Q: What does r2SCAN+rVV10 with HSE06 band edges give for an arsenic-site vacancy (V_As) in orthorhombic InAsS3 (space group #62) (remark: further charges may be stable)?
A: The transition level above valence band (+1/-1) is 1.21 eV, the transition level below conduction band (+1/-1) is 0.45 eV, the transition level above valence band (-1/-3) is 1.25 eV and the transition level below conduction band (-1/-3) is 0.41 eV.

Task: estimate the r²SCAN result for monoclinic Lu3BiO3 (space group #12).
Answer: volume 17.6 Å³ per atom

Task: estimate the HSE result for a selenium-on-cadmium antisite defect (Se_Cd) in orthorhombic ordered CdSe0.25S0.75 (space group #31) (Wyckoff site 4b, x = 0.24, y = 0.66, z = 0.98) (remark: further charges may be stable).
Answer: transition level above valence band (+2/+1) 0.32 eV, transition level below conduction band (+2/+1) 1.73 eV, transition level above valence band (+1/0) 0.65 eV, transition level below conduction band (+1/0) 1.39 eV, transition level above valence band (0/-2) 1.94 eV and transition level below conduction band (0/-2) 0.10 eV

Q: What does r²SCAN give for tetragonal KBC4N4 (space group #88)?
A: The rms displacement along one axis at 298 K (K) is 0.185 Å, the rms displacement along one axis at 298 K (B) is 0.158 Å, the rms displacement along one axis at 298 K (C) is 0.170 Å and the rms displacement along one axis at 298 K (N) is 0.204 Å.

Q: What does GGA-PBEsol give for Ba2BiSbO6 (space group C2/m) (+3% uniaxial strain along [100], other dimensions held)?
A: The static dielectric constant is 38.8.

In the lab, K2EuSiSe5 (P21/c) shows a volume of 28.44 Å³/atom (171 K, diffraction).
Task: estimate the r2SCAN+rVV10 result for monoclinic K2EuSiSe5 (space group #14).
Answer: volume 27.8 Å³ per atom

Task: estimate the r²SCAN result for orthorhombic LiSiB6 (space group #64).
Answer: volume 8.8 Å³ per atom

Task: estimate the r²SCAN result for orthorhombic BiAuO3 (space group #57).
Answer: electrons per atom (filled shells, Bi 6s) 1.8, band centre from the valence band top (filled shells, Bi 6s) -9.18 eV, electrons per atom (filled shells, Bi 6p) 1.3, band centre from the valence band top (filled shells, Bi 6p) -4.50 eV, electrons per atom (filled shells, Au 5d) 8.8 and band centre from the valence band top (filled shells, Au 5d) -4.86 eV

Q: What does vdW-DF3-opt2 give for monoclinic Li3SbSeS3 (space group #8) (remark: doubtful)?
A: The hole mass (harmonic mean over directions) is 0.759 m_e.

Task: estimate the r²SCAN result for cubic Ba2CaAuO6 (space group #225).
Answer: mean Bader basin volume (Ba) 23.1 Å³, mean Bader basin volume (Ca) 10.5 Å³, mean Bader basin volume (Au) 11.2 Å³ and mean Bader basin volume (O) 13.5 Å³

Q: What does r2SCAN+SOC give for hole transport in rhombohedral Ba2PrSbO6 (space group #148)?
A: The highest power factor over relaxation time (300 K) is 26 ×10¹⁰ W/(m K² s), the highest power factor over relaxation time (600 K) is 36 ×10¹⁰ W/(m K² s) and the highest power factor over relaxation time (900 K) is 41 ×10¹⁰ W/(m K² s).

Q: What does r²SCAN give for orthorhombic MnGeO (space group #44)?
A: The elastic constant (C44) is 37.9 GPa, the elastic constant (C55) is 13.3 GPa and the elastic constant (C66) is 60.1 GPa.

Q: What does r2SCAN+rVV10 give for monoclinic K2SnSbH (space group #11)?
A: The nearest neighbours (Sn–H) is 1.84 Å, the nearest neighbours (K–H) is 2.68 Å and the nearest neighbours (Sn–Sb) is 2.89 Å.

Task: estimate the r²SCAN result for a hafnium-on-gallium substitution (Hf_Ga) in glassy Ga40O60 (at.%) (mean across sites) (remark: the same calculation in HSE06 failed its lab check; a learned potential made the glass).
Answer: transition level above valence band (+1/-1) 2.95 eV

Q: What does r²SCAN give for PuZrN2Te (space group P21/m)?
A: The states at Fermi level with spin-orbit coupling is 0.14 per eV per atom.

Q: What does r²SCAN give for orthorhombic NaCuCl2 (space group #62)?
A: The distance to the next valence band is 0.00 eV.

Task: estimate the r2SCAN+rVV10 result for triclinic C18H12AuS12 (space group #2).
Answer: bulk modulus 19 GPa

Task: estimate the DFT-LDA result for monoclinic RbPCl6 (space group #12).
Answer: formation energy -1.17 eV per atom

Q: What does r²SCAN give for a neutral niobium-site vacancy (V_Nb) in cubic Nb3Bi (space group #223) (periodic cell with 32 atoms)?
A: The mean outward shift of the defect site's first shell of neighbours is 0.007 Å and the largest shift of a host atom is 0.110 Å.

Q: What does r²SCAN give for Mg6Rh5Sn (space group Immm)?
A: The resistivity times mean free path along worst axis is 27.0 ×10⁻¹⁶ Ω m².

In the lab, BeO (P63mc) shows a volume of 6.90 Å³/atom (diffraction).
Q: What does PET-OMat-S (machine-learned potential) give for zinc blende BeO?
A: The volume is 7.1 Å³ per atom.

Q: What does r2SCAN+rVV10 give for MgSe(100) with a Sr2ZnN2(001) overlayer?
A: The work of separation is 1.09 J/m², the shortest distance across is 2.35 Å and the interface dipole is -3.93 eV.

Task: estimate the r²SCAN result for tetragonal SrLa2In3 (space group #123).
Answer: resistivity times mean free path along worst axis 41.2 ×10⁻¹⁶ Ω m²

Q: What does PBEsol+DMFT give for orthorhombic TiPd martensite?
A: The largest lasting moment of a d shell in the paramagnet is 0.313 μB, the largest instantaneous moment of a d shell is 1.675 μB and the mass enhancement of the quasiparticles is 1.275.